{"formula": "wurtzite ZnO", "sg": "P63mc", "case": "interstitial H next to interstitial H", "xc": "DFT-HSE06", "(2+/0) CTL above the VBM [eV]": 2.36, "(2+/0) CTL below the CBM [eV]": 0.17}
{"formula": "tetragonal BaMgAg", "sg": "I4/mmm", "xc": "DFT-HSE06", "calculated VBM–CBM gap [eV]": 0.00}
{"formula": "Cs3PaPu3Se8", "sg": "R-3m", "xc": "r²SCAN+rVV10", "compression modulus [GPa]": 32}
{"formula": "orthorhombic LiGe2N3", "sg": "Cmc21", "xc": "DFT-r2SCAN", "phononic thermal conductivity κph parallel to the crystallographic a axis at 300 K from the BTE at the r2SCAN level [W/(m·K)]": 42.07, "lattice thermal conductivity along the b axis at 300 K (BTE, r2SCAN) [W/(m·K)]": 53.59, "κph ∥ c (300 K, BTE, r2SCAN) [W/(m·K)]": 61.84, "phonon mean free path at 50% cumulative lattice thermal conductivity at 300 K (BTE, r2SCAN) [nm]": 209.2, "directionally averaged lattice thermal conductivity κl at 300 K for a monoisotopic composition (Peierls–Boltzmann equation, r2SCAN) [W/(m·K)]": 58.52, "four-phonon contribution to the total scattering rate of heat-carrying phonons at 300 K (BTE, r2SCAN) [%]": 3.0}
{"formula": "amorphous Zr2Al2O7", "case": "V on Zr's site, mean over sites", "xc": "DFT-HSE06", "remark": "this method missed its lab check; a learned potential made the glass; only 3 of 6 sites gave a value; often inside a band", "unrelaxed charge transition level from E_VBM, -1 → -2 in the -1 geometry [eV]": 5.76, "unrelaxed charge transition level, energy below E_CBM, -1 → -2 in the -1 geometry [eV]": -0.29}
{"formula": "rhombohedral CsScS2", "sg": "R-3m", "xc": "DFT-PBEsol", "lowest optical phonon frequency at Γ (imaginary shown as negative) [cm-1]": 72.18, "mean electronic dielectric constant ε∞": 6.162, "n_avg (long-wavelength limit, mean over directions)": 2.482, "Δn (ne − no)": -0.234}
{"formula": "C-type scandium sesquioxide", "case": "N_O defect", "xc": "DFT-r2SCAN", "metastable (4+/3+) CTL above the VBM [eV]": 0.55, "metastable (3+/2+) CTL above the VBM [eV]": 0.44, "metastable (2+/+) CTL above the VBM [eV]": 1.09, "metastable (+/0) CTL above the VBM [eV]": 0.96}
{"formula": "tetragonal Sr2OPo", "sg": "P4/nmm", "case": "V_Sr^× defect (10-fold site), simulation box of 32 atoms", "xc": "DFT-HSE06", "remark": "doubtful", "calculated widest band gap in the vicinity of the Fermi level [eV]": 1.178}
{"formula": "α-SnO", "sg": "P4/nmm", "case": "Na on Sn's site next to interstitial H", "xc": "DFT-r2SCAN", "complex binding energy (Na_Sn′ + H_i^• -> (Na_Sn-H_i)^×, > 0 is attractive) [eV]": 0.54}
{"formula": "orthorhombic BaCaZnSb2", "sg": "Cmc21", "xc": "DFT-r2SCAN", "calculated VBM–CBM gap [eV]": 0.42}
{"formula": "orthorhombic carbon dioxide", "sg": "Pbcn", "xc": "DD-r²SCANH", "calculated VBM–CBM gap [eV]": 12.04}
{"formula": "A-type lanthanum sesquioxide", "case": "V_La-N_O associate", "xc": "DFT-HSE06", "remark": "the host may rearrange around N_O–v_La(0)", "spin magnetic moment in the 0 charge state [μ_B]": 2}
{"formula": "orthorhombic CsRb3Cu2O4", "sg": "Amm2", "xc": "PBEsol+DMFT", "largest persistent d-electron local moment in the paramagnet [μ_B]": 0.850, "largest unscreened (instantaneous) d-shell local moment [μ_B]": 0.988}
{"formula": "tetragonal Hf2NiRhCu2Al2", "sg": "P-4m2", "xc": "DFT-r2SCAN", "avg. Bader charge (Hf) [e]": 1.57, "avg. Bader charge (Ni) [e]": -1.55, "avg. Bader charge (Rh) [e]": -2.18, "avg. Bader charge (Cu) [e]": -0.92, "avg. Bader charge (Al) [e]": 1.22}
{"formula": "monoclinic auric chloride", "sg": "P21/c", "case": "at 1 GPa", "xc": "evGW0@r²SCAN", "calculated VBM–CBM gap [eV]": 3.32}
{"formula": "cubic CaMgAl4", "sg": "F-43m", "xc": "DFT-r2SCAN", "compression modulus [GPa]": 64}
{"formula": "Y3Ge2Si", "sg": "Cmcm", "case": "(010) surface", "xc": "DFT-r2SCAN", "remark": "on (010), next to Y, at a higher saddle than the lowest, with the bond at 1.19 Å", "transition-state energy ETS for dissociative adsorption of N2 (r²SCAN) [eV]": -0.03}
{"formula": "orthorhombic NbMoIrPt", "sg": "Pmmm", "xc": "DFT-r2SCAN", "interband imaginary permittivity ε″ at 0.5 eV": 43, "interband imaginary permittivity ε″ at 0.75 eV": 31, "interband imaginary permittivity ε″ at 1 eV": 28, "interband imaginary permittivity ε″ at 1.25 eV": 29, "interband imaginary permittivity ε″ at 1.5 eV": 34, "interband imaginary permittivity ε″ at 2 eV": 34}
{"formula": "tetragonal dizirconium silicide", "sg": "I4/mcm", "xc": "DFT-r2SCAN", "compression modulus [GPa]": 132}
{"formula": "LaTe0.233Bi0.767", "sg": "Fm-3m", "case": "random alloy", "xc": "r²SCAN+rVV10", "ΔE_mix [meV/atom]": -21.5, "alloy interaction parameter [eV per shared site]": -0.240, "density ρ [g/cm³]": 7.64, "excess volume over the linear Vegard interpolation between end members [%]": 0.0}
{"formula": "ScMg6Ag", "sg": "P4/mmm", "xc": "DFT-r2SCAN", "N(EF) [per eV per atom]": 0.41}
{"formula": "tetragonal Dy2Pd2Pb", "sg": "P4/mbm", "xc": "DFT-r2SCAN", "unscreened intraband plasma energy [eV]": 4.35, "smallest principal Drude plasma energy ħω_p [eV]": 3.66, "lowest plasmon energy [eV]": 11.42, "solar absorptance of an opaque sample [%]": 41, "VLT (10 nm film) [%]": 26, "spectral width of the indefinite-permittivity range [eV]": 0.00}
{"formula": "BePb3S4", "sg": "C2/m", "xc": "GAM", "remark": "doubtful", "hole effective mass mh* harmonically averaged over directions [m₀]": 0.838}
{"formula": "orthorhombic Mg6RhBi2", "sg": "Immm", "xc": "r²SCAN+rVV10", "calculated VBM–CBM gap [eV]": 0.00}
{"formula": "cupric molybdate-III", "xc": "HISS", "remark": "not the ground state", "cell volume per atom [Å^3/atom]": 11.2, "experiment": "volume = 11.13 Å³/atom (diffraction)"}
{"formula": "NdTl", "sg": "Pm-3m", "xc": "DFT-r2SCAN", "dimensionless electron–phonon coupling (EPC) strength λ": 0.28, "proportion of the total e-ph coupling strength λ carried by the three lowest-lying branches [%]": 69, "superconducting transition temperature neglecting 4f magnetic moments [K]": 0.00, "anisotropic superconducting Tc neglecting 4f magnetic moments [K]": 0.00, "renormalized Sommerfeld coefficient γ0(1 + λep) [mJ/(K² mol of formula units)]": 4.0, "sum of the spin-up and spin-down DOS at the Fermi energy [per eV per atom]": 0.67}
{"formula": "orthorhombic Sr2ZnZrS5", "sg": "Cmc21", "case": "mobile holes (h⁺)", "xc": "r²SCAN + SOC", "remark": "The undoped crystal's own electrons and holes change the coefficient by 10 μV/K or more up to 10¹⁸ per cm³ at 900 K, and the second set's often at heavier doping and lower temperature too. Those values hang on the gap, and on giving electrons and holes the same relaxation time. r2SCAN usually makes a gap too narrow. HSE06 gives these bands a gap of 1.73 eV", "900 K Seebeck coefficient when doped to 1e+18 carriers per cubic centimeter [uV/K]": 668, "900 K Seebeck coefficient when doped to 1e+19 carriers per cubic centimeter [uV/K]": 507, "900 K Seebeck coefficient when doped to 1e+20 carriers per cubic centimeter [uV/K]": 313, "900 K Seebeck coefficient when doped to 1e+21 carriers per cubic centimeter [uV/K]": 140}
{"formula": "ZnInGaSe4", "sg": "I-4", "xc": "r²SCAN+rVV10", "Zn-projected mean phonon frequency [cm-1]": 143, "In-projected mean phonon frequency [cm-1]": 127, "Ga-projected mean phonon frequency [cm-1]": 177, "Se-projected mean phonon frequency [cm-1]": 152}
{"formula": "coesite (silicon(IV) oxide)", "case": "As_Si defect, 8f (0.22, 0.41, 0.46), growth conditions giving the lowest defect formation energy", "xc": "r²SCAN with HSE06 band edges", "defect formation enthalpy with the Fermi energy at midgap [eV]": 1.75}
{"formula": "tetragonal Sr2Pd4AgBi3", "sg": "P-4m2", "xc": "r²SCAN+rVV10", "Sr 4d partial density of states at the Fermi level per eV per Sr atom": 0.39, "Pd 4d partial density of states at the Fermi level per eV per Pd atom": 0.31, "Ag 4d partial density of states at the Fermi level per eV per Ag atom": 0.046, "Bi 6s partial density of states at the Fermi level per eV per Bi atom": 0.035, "Bi 6p partial density of states at the Fermi level per eV per Bi atom": 0.58}
{"formula": "monoclinic ZnCd5S4Se2", "sg": "Cm", "xc": "DFT-r2SCAN", "lowest optical phonon frequency at Γ (imaginary shown as negative) [cm-1]": 37.29, "mean electronic dielectric constant ε∞": 5.747, "n_avg (long-wavelength limit, mean over directions)": 2.397}
{"formula": "Ca8PdAu5", "sg": "I-4", "xc": "DFT-r2SCAN", "electron occupation of the 4d subshell per palladium atom": 9.7, "DOS-weighted average of E − EF over occupied Pd 4d states [eV]": -2.76, "electron occupation of the 5d subshell per gold atom": 9.9, "DOS-weighted average of E − EF over occupied Au 5d states [eV]": -4.79}